Simulation summary

With r²SCAN, we obtain for L10 CoNi (P4/mmm) a wavelength of the dip in reflectivity of 600 nm and a dip reflectivity R_dip of 62 %.

Calculations on Sr2GaGeN (P21/m) with r²SCAN yield a shortest Ga–N distance of 1.88 angstrom, a shortest Ga–Ge distance of 2.45 angstrom and a shortest Sr–N distance of 2.51 angstrom.

With HSE, we obtain for NaCaTlPb (#216) a theoretical fundamental gap including spin–orbit effects of 0.00 eV.

With r2SCAN+rVV10 with HSE06 band edges, we obtain for Pmn21 Te2SO7(010) on P42/mnm FeF2(001) a valence-band offset (film minus the substrate) of -2.60 eV and a conduction-band offset (film minus the substrate) of -1.49 eV.

With r2SCAN+rVV10, we obtain for C18H36I20N4 (#2) an electron mass parallel to the a-axis of 0.15 m₀.

With r2SCAN+D3(BJ), we obtain for ordered Hf0.5Zr0.5S2 (#12) (-1.5% [010] uniaxial strain) an energy difference ΔE with respect to the unstrained lattice of 2.387 meV/atom and a uniaxial tensile stress (negative in compression) of -2.165 GPa.

Calculations on Sr4As2O (#139) with r2SCAN+rVV10 yield a ΔH_f of -1.88 eV per atom.

With r²SCAN, we obtain for Zr5Ru4Ir (P4/mmm) an ε_1 at 633 nm of 2.1 and an imaginary relative permittivity (2nk) at 633 nm of 20.

With r²SCAN, we obtain for SrCu4Si2 (#65) an electric field gradient (EFG) V_zz at strontium nuclei of 0.49 ×10²¹ V/m², a η_Q(Sr) of 0.10, an absolute value of the nuclear quadrupole coupling constant of strontium of 3.59 MHz, a position of the highest-frequency peak in the strontium NQR spectrum of 0.598 MHz, an electric field gradient (EFG) V_zz at silicon nuclei of 3.30 ×10²¹ V/m² and a η_Q(Si) of 0.01.

With DD-PBE0, we obtain for MgCd2ZnTe4 (#38) a theoretical smallest direct gap of 1.879 eV.

Measurements on unstrained VIr (P4/mmm) find a volume of 13.79 Å³/atom (diffraction). Calculations on L10 VIr (P4/mmm) (-0.5% biaxial strain in the (100) plane) with r²SCAN yield a cell volume per atom of 13.5 Å³/atom.

Calculations on the SiO2(10-10) [P3_221]/AlN(11-20) [P6_3mc] interface with r2SCAN+rVV10 yield a minimum interfacial distance of 1.74 angstrom.

With r²SCAN, we obtain for Ba2Au3InGa4 (#115) an optical absorption per unit volume of a small spherical particle in water between 400 and 700 nm of 20 μm²/μm³ and an optical absorption per unit volume of a small spherical particle in water between 700 and 1350 nm of 5.9 μm²/μm³.

Calculations on WTe2(001) [Pmn2_1] on SnS2(0001) [P-3m1] with r2SCAN+rVV10 with HSE06 band edges (remark: this method failed a lab check: a barrier's change between two metals on one substrate) yield an electron injection barrier of 0.253 eV and a hole injection barrier of 2.03 eV.

With r²SCAN, we obtain for Pd6Au2Sb (#12) a colour parameter L* of 84, a CIELAB red-green coordinate a* of 0.00, a CIELAB b* (+ yellow, − blue) of 7 and a C* (CIELAB color) of 7.

Calculations on CsMoO3(IO3) (Pna21) with r²SCAN yield an electron effective mass of 2.70 m₀.

Calculations on ordered Ga0.5Al0.5P (#12) (1 GPa) with GGA-PBEsol (remark: doubtful) yield an orientationally averaged electronic relative permittivity ε_r,∞ of 12.03 and a zero-frequency electronic refractive index (directional average) of 3.468.

With r2SCAN+SOC, we obtain for electrons in MgCN2 (R-3m) a thermoelectric power at 300 K and a carrier density of 1e+18 cm⁻³ of -597 μV/K, a thermoelectric power at 300 K and a carrier density of 1e+19 cm⁻³ of -400 μV/K, a thermoelectric power at 300 K and a carrier density of 1e+20 cm⁻³ of -209 μV/K and a thermoelectric power at 300 K and a carrier density of 1e+21 cm⁻³ of -66 μV/K.

With r2SCAN+rVV10, we obtain for amorphous (Ta0.56Nb0.44)2O5 (remark: a learned potential made the glass) a harmonic vibrational heat capacity per unit mass at 100 K of 0.153 J g⁻¹ K⁻¹, a harmonic vibrational heat capacity per unit mass at 150 K of 0.225 J g⁻¹ K⁻¹, a harmonic vibrational heat capacity per unit mass at 200 K of 0.281 J g⁻¹ K⁻¹, a harmonic vibrational heat capacity per unit mass at 250 K of 0.323 J g⁻¹ K⁻¹, a harmonic vibrational heat capacity per unit mass at 300 K of 0.355 J g⁻¹ K⁻¹ and a harmonic vibrational heat capacity per unit mass at 400 K of 0.397 J g⁻¹ K⁻¹.

With r²SCAN, we obtain for the Sb 3d core level of Nb5GaSb2 (#140) (reference: antimony, in space group 166) a binding energy relative to the Fermi level of 528.16 eV, a ΔBE of -0.04 eV, an initial-state core-level shift of -0.30 eV and a final-state screening contribution to the chemical shift of 0.25 eV.

Calculations on Na2CrF4 (P21/c) with r2SCAN+U and HSE06 yield a highest polar LO phonon frequency of 554 cm^-1.

With r2SCAN+rVV10, we obtain for C13H11CuNO4 (#9) an electron effective mass at 5° from the a axis of 25 m₀.

With r²SCAN, we obtain for Pb2ZrSnO6 (#25) (+2% biaxial (001) strain at constant perpendicular cell length) (remark: doubtful) a hole effective mass (harmonic mean over directions) of 1.721 m₀.

With r2SCAN+rVV10, we obtain for CaYAuTe3(10-1) (#11) (terminated by Ca over Te) a surface energy γ of 0.48 J/m2.

With r2SCAN+rVV10, we obtain for PbY2Br2 (#166) a 4p-projected electron count per Br site in the occupied bands of 5.4 and a bromine 4p band centre (filled states only, valence band top at zero) of -5.06 eV.

Calculations on ordered Cs0.5Rb0.5Se (#189) with r2SCAN+rVV10 yield a magnetic moment of 0.00 μB per atom.

Calculations on Sr2MgRh2 (#127) with r²SCAN yield an unscreened free-carrier plasma energy ħω_p of 2.33 eV, a minimum unscreened plasma energy over polarizations of 1.90 eV, a lowest plasmon energy of 7.12 eV, a −Re(ε)/Im(ε) at a wavelength of 633 nm of 0.01, a solar absorptance of an opaque sample of 48 % and a T_lum (film thickness 10 nm) of 30 %.

With r2SCAN with HSE06's shift, we obtain for amorphous IGTO (Sn:Ga:In = 53:26:21) (remark: a learned potential made the glass) a n(633 nm) of 2.058.

With r2SCAN+U, we obtain for Ni5(SeO3)4Cl2 (P-1) a conduction-band density-of-states effective mass of 5.8 m₀, a CB effective density of states at 300 K of 3.5e+20 cm⁻³, an energy offset of the next same-spin conduction band of 0.00 eV, an E_CBM(opposite spin) − E_CBM of 0.42 eV, a m_h of 23 m₀ and a hole DOS mass m_dh of 8.4 m₀.

With r2SCAN+rVV10, we obtain for amorphous SiTe9 (remark: a learned potential made the glass) a density ρ of 5.34 g/cm³.

Calculations on Co6Ge2P (P-62m) with r²SCAN yield a shortest Co–P distance of 2.22 angstrom and a shortest Co–Ge distance of 2.29 angstrom.

Calculations on IrSi (#129) with PET-OMat-S (machine-learned potential) yield a min. optical phonon freq. at Γ (imag. as negative) of 87.02 cm^-1.